Task: estimate the MACE-MPA-0 (machine-learned potential) result for In2Au3PdCa2 [P3m1, #156].
Answer: C44 24.48 GPa, Poisson's ratio (Voigt–Reuss–Hill average) 0.320, v_L (polycrystal) 3.162 km/s, polycrystalline shear wave velocity 1.626 km/s and Debye temperature from elastic constants 191.9 K

Q: What does PET-OMAD-S (machine-learned potential) give for GaTa2C [R3m, #160]?
A: The C44 is 126.9 GPa, the Poisson's ratio (Voigt–Reuss–Hill average) is 0.268, the v_L (polycrystal) is 5.038 km/s, the polycrystalline shear wave velocity is 2.835 km/s and the Debye temperature from elastic constants is 389.9 K.

Q: What does PET-OMAD-S (machine-learned potential) give for YSc5N6 [P-3m1, #164]?
A: The C44 is 157.3 GPa, the Poisson's ratio (Voigt–Reuss–Hill average) is 0.184, the v_L (polycrystal) is 9.237 km/s, the polycrystalline shear wave velocity is 5.751 km/s and the Debye temperature from elastic constants is 832.4 K.

Task: estimate the PET-OMat-S (machine-learned potential) result for LiCuPdLa [R3m, #160].
Answer: C44 23.22 GPa, Poisson's ratio (Voigt–Reuss–Hill average) 0.315, v_L (polycrystal) 3.723 km/s, polycrystalline shear wave velocity 1.935 km/s and Debye temperature from elastic constants 236.5 K

Task: estimate the SevenNet-0 (machine-learned potential) result for GaW2C [R-3m, #166] (with the lattice vectors of Nb2GaC).
Answer: C44 10.27 GPa, Poisson's ratio (Voigt–Reuss–Hill average) 0.284, v_L (polycrystal) 2.512 km/s, polycrystalline shear wave velocity 1.379 km/s and Debye temperature from elastic constants 186.3 K

Task: estimate the PET-OMAD-S (machine-learned potential) result for MgBaSi3 [I-4m2, #119] (remark: doubtful: it relaxed to a cell whose proportions differ from the given one's by over 8%).
Answer: C44 14.73 GPa, Poisson's ratio (Voigt–Reuss–Hill average) 0.336, v_L (polycrystal) 4.589 km/s, polycrystalline shear wave velocity 2.282 km/s and Debye temperature from elastic constants 273.6 K

Task: estimate the EAM (force field) result for Ni5Fe [P4/mmm, #123].
Answer: C44 165.2 GPa, Poisson's ratio (Voigt–Reuss–Hill average) 0.285, v_L (polycrystal) 6.346 km/s, polycrystalline shear wave velocity 3.478 km/s and Debye temperature from elastic constants 524.1 K

Task: estimate the MACE-MPA-0 (machine-learned potential) result for Co5Ir [P-62m, #189].
Answer: C44 84.57 GPa, Poisson's ratio (Voigt–Reuss–Hill average) 0.291, v_L (polycrystal) 5.482 km/s, polycrystalline shear wave velocity 2.974 km/s and Debye temperature from elastic constants 436.6 K

Task: estimate the EAM (force field) result for AlNi4 [I4/m, #87].
Answer: C44 123.1 GPa, Poisson's ratio (Voigt–Reuss–Hill average) 0.331, v_L (polycrystal) 5.721 km/s, polycrystalline shear wave velocity 2.878 km/s and Debye temperature from elastic constants 432.2 K

Q: What does EAM (force field) give for Co4MoTa [P-3m1, #164]?
A: The C44 is 47.99 GPa, the Poisson's ratio (Voigt–Reuss–Hill average) is 0.347, the v_L (polycrystal) is 4.922 km/s, the polycrystalline shear wave velocity is 2.380 km/s and the Debye temperature from elastic constants is 338.6 K.

Q: What does PET-MAD-S 1.6 (machine-learned potential) give for Bi3Zn2Mg2Cs [R-3m, #166]?
A: The C44 is 15.93 GPa, the Poisson's ratio (Voigt–Reuss–Hill average) is 0.223, the v_L (polycrystal) is 2.928 km/s, the polycrystalline shear wave velocity is 1.748 km/s and the Debye temperature from elastic constants is 181.4 K.

Q: What does PET-OMat-S (machine-learned potential) give for CoFe6Ni7 [P4/mmm]?
A: The C44 is 122.3 GPa, the Poisson's ratio (Voigt–Reuss–Hill average) is 0.288, the v_L (polycrystal) is 5.798 km/s, the polycrystalline shear wave velocity is 3.166 km/s and the Debye temperature from elastic constants is 470.6 K.

Task: estimate the PET-MAD-S 1.6+D3(BJ) (machine-learned potential) result for CdCuAgSiS4 [I-4, #82].
Answer: C44 28.56 GPa, Poisson's ratio (Voigt–Reuss–Hill average) 0.369, v_L (polycrystal) 4.658 km/s, polycrystalline shear wave velocity 2.121 km/s and Debye temperature from elastic constants 261.2 K

Q: What does GFN1-xTB (tight binding) give for In4PAs3 [I-42m, #121]?
A: The C44 is 21.23 GPa, the Poisson's ratio (Voigt–Reuss–Hill average) is 0.367, the empirical Vickers hardness estimate is 2.471 GPa, the v_L (polycrystal) is 3.809 km/s, the polycrystalline shear wave velocity is 1.746 km/s and the Debye temperature from elastic constants is 193.7 K.

In experiments on CoTa4Si (P4/mcc), the Debye temperature is 346 K (polycrystal, calorimetric, heat capacity at 0.6-10 K).
Q: What does MACE-MPA-0 (machine-learned potential) give for CoTa4Si [I422, #97]?
A: The C44 is 87.85 GPa, the Poisson's ratio (Voigt–Reuss–Hill average) is 0.330, the v_L (polycrystal) is 5.084 km/s, the polycrystalline shear wave velocity is 2.562 km/s and the Debye temperature from elastic constants is 340.8 K.

Task: estimate the PET-OMat-S+D3(BJ) (machine-learned potential) result for Zn5HgMg2Se8 [P3m1, #156].
Answer: C44 16.42 GPa, Poisson's ratio (Voigt–Reuss–Hill average) 0.338, v_L (polycrystal) 4.013 km/s, polycrystalline shear wave velocity 1.985 km/s and Debye temperature from elastic constants 229.2 K

Task: estimate the DFT-PBEsol result for PdIn2 [Fm-3m].
Answer: C44 28.97 GPa, Poisson's ratio (Voigt–Reuss–Hill average) 0.363, v_L (polycrystal) 3.837 km/s, polycrystalline shear wave velocity 1.779 km/s and Debye temperature from elastic constants 214.8 K

Task: estimate the MACE-MPA-0 (machine-learned potential) result for Ni6TaAs [P4/mmm, #123].
Answer: C44 71.08 GPa, Poisson's ratio (Voigt–Reuss–Hill average) 0.338, v_L (polycrystal) 5.131 km/s, polycrystalline shear wave velocity 2.541 km/s and Debye temperature from elastic constants 369.7 K

Q: What does PET-OMat-S (machine-learned potential) give for Ga2CO [P-4m2, #115]?
A: The C44 is 106.4 GPa, the Poisson's ratio (Voigt–Reuss–Hill average) is 0.240, the v_L (polycrystal) is 6.619 km/s, the polycrystalline shear wave velocity is 3.873 km/s and the Debye temperature from elastic constants is 550.3 K.

Q: What does PET-OMat-S (machine-learned potential) give for In2AuPd [P-3m1, #164]?
A: The C44 is 25.21 GPa and the Poisson's ratio (Voigt–Reuss–Hill average) is 0.415.

Q: What does PET-OMat-S (machine-learned potential) give for ScLi3As2 [P-3m1, #164]?
A: The C44 is 44.80 GPa, the Poisson's ratio (Voigt–Reuss–Hill average) is 0.189, the v_L (polycrystal) is 5.567 km/s, the polycrystalline shear wave velocity is 3.447 km/s and the Debye temperature from elastic constants is 447.9 K.

Q: What does MACE-MPA-0 (machine-learned potential) give for In7P4Sb3 [R3m]?
A: The C44 is 16.22 GPa, the Poisson's ratio (Voigt–Reuss–Hill average) is 0.332, the empirical Vickers hardness estimate is 2.894 GPa, the v_L (polycrystal) is 3.890 km/s, the polycrystalline shear wave velocity is 1.951 km/s and the Debye temperature from elastic constants is 208.6 K.

Q: What does EAM (force field) give for Pd8Zr [I4/mmm, #139]?
A: The C44 is 53.51 GPa, the Poisson's ratio (Voigt–Reuss–Hill average) is 0.395, the v_L (polycrystal) is 4.236 km/s, the polycrystalline shear wave velocity is 1.767 km/s and the Debye temperature from elastic constants is 237.6 K.

Task: estimate the MACE-MPA-0 (machine-learned potential) result for Ta4VC4 [I4/m].
Answer: C44 136.7 GPa, Poisson's ratio (Voigt–Reuss–Hill average) 0.251, v_L (polycrystal) 5.978 km/s, polycrystalline shear wave velocity 3.449 km/s and Debye temperature from elastic constants 500.8 K